optPBE-vdW predicts that C4Ta3Ti (R-3m, no. 166) has a density of states within about 0.2 eV of the Fermi energy of 0.306 states/eV per atom.
r²SCAN predicts that CaNb3O12Sr4 (Im-3m, no. 229) has a cell volume per atom of 13.7 Å3/atom.
r2SCAN+U gives BFeO4Zn (Pmc21, no. 26) a DOS effective mass md* of the conduction band of 16 mₑ, an effective density of states in the conduction band at room temperature of 1.6e+21 cm^-3, a gap to the next-higher conduction band in the same spin channel of 0.00 eV, an effective mass (holes) of 8.2 mₑ, a hole DOS effective mass of 10 mₑ and an effective density of states in the valence band at room temperature of 8.4e+20 cm^-3.
Measurements on Ag2WO4 (Fd-3m) find a band gap of 3.21 eV (powder, diffuse reflectance). Measurements on Ag2WO4 (high-temperature, Pnn2) find a density of 7.88 g/cm³. HSE06 predicts that Ag2WO4 (disilver tungstate) (Pnnm, no. 58) has a calculated smallest valence-to-conduction band separation at the same k-point of 3.33 eV, a ρ_calc of 7.68 g/cm^3 and an E_hull (compound itself excluded from the hull) of -3 meV/atom.
PBEsol predicts that MnZnSe2 (R-3m) (remark: not the ground state) has a heat of formation of -0.32 eV per atom.
r2SCAN+rVV10 gives GdIrI6 (C2) an effective hole mass 7° away from the [101] direction of 0.87 mₑ, an effective hole mass 7° away from the [10−1] direction of 1.9 mₑ and a hole eff. mass (b direction) of 10 mₑ.
r2SCAN with spin–orbit coupling gives Te3Se4 (C2/m) (remark: The undoped crystal's own electrons and holes change the coefficient by 10 μV/K or more up to 10²¹ per cm³ at 300 K, up to 10²¹ at 600 K and up to 10²¹ at 900 K, and the second set's often at heavier doping and lower temperature too. Those values, of which some even have their sign reversed, hang on the overlap, and on giving electrons and holes the same relaxation time. r2SCAN can close a real gap. HSE06 gives these bands no gap) a thermopower S (undoped, best-conducting direction, 300 K) of -1 μV/K, a thermopower S (undoped, best-conducting direction, 600 K) of 1 μV/K, a thermopower S (undoped, best-conducting direction, 900 K) of 4 μV/K, an undoped Seebeck coefficient along the second-best conducting direction at room temperature of 6 μV/K, an undoped Seebeck coefficient along the second-best conducting direction at 600 K of 16 μV/K and an undoped Seebeck coefficient along the second-best conducting direction at 900 K of 30 μV/K.
HSE06 predicts that CaLa2Te2 (P4/mbm) has a calculated bandgap energy of 0.00 eV.
r2SCAN+rVV10 predicts that AuS2SeSnY (Cmcm, no. 63) has a principal component of the electric field gradient at the sulfur site of 11.9 ×10²¹ V/m², a quadrupole asymmetry parameter for sulfur of 0.20, a S quadrupolar coupling constant CQ (absolute value) of 20.0 MHz and a highest nuclear quadrupole resonance frequency of sulfur of 10.1 MHz.
r2SCAN+rVV10 gives Ba2Bi3Ga (Pmm2, no. 25) a Bader partial charge averaged over Ba sites of 1.29 e, a Bader partial charge averaged over Ga sites of -0.34 e and a Bader partial charge averaged over Bi sites of -0.75 e.
HSE06+D3 gives C28H10F8Se4 (P21/c, no. 14) (remark: doubtful) a reciprocal of the direction-averaged inverse hole effective mass of 1.962 mₑ.
r²SCAN gives CuGd2RbS4 (Cmcm, no. 63) a band-gap shift per unit pressure of -37.0 meV/GPa, a calculated band gap volume deformation potential of 2.07 eV, a calculated dE_g^dir/d ln V of 1.68 eV, a logarithmic derivative of the magnetic moment with respect to volume of 0.01 and an inverse volume compressibility of 56.0 GPa.